Values from experiment

SrO (Fm-3m, relative to liquid water, for O) | lab-measured | NMR chemical shift 390 ppm
PbF2 (Pnma, relative to CFCl₃, as a mean over sites at −20.5 and −57.7 ppm, by magic-angle-spinning NMR, for F) | lab-measured | NMR chemical shift -39.1 ppm